DFT results

Q: What does a Pourbaix diagram (r2SCAN, with tabulated energies of ions and oxides) give for rhombohedral LaNiO3 (pH: 7)?
A: The Pourbaix decomposition energy at pH 7 and 1.23 V is 0.13 eV/atom, the fraction of atoms, not counting oxygen and hydrogen, that pass into solution or the gas phase at pH 7 and a potential of 1.23 V is 100 % and the volume ratio of oxygen-containing solid products to the parent phase at pH 7 and 1.23 V is 0.0.

Task: estimate the a Pourbaix diagram (r2SCAN, with tabulated energies of ions and oxides) result for SrZn2As2 (P-3m1) (pH: 7).
Answer: Pourbaix decomposition energy at pH 7 and 1.23 V 4.23 eV/atom, fraction of atoms, not counting oxygen and hydrogen, that pass into solution or the gas phase at pH 7 and a potential of 1.23 V 33 % and volume ratio of oxygen-containing solid products to the parent phase at pH 7 and 1.23 V 1.9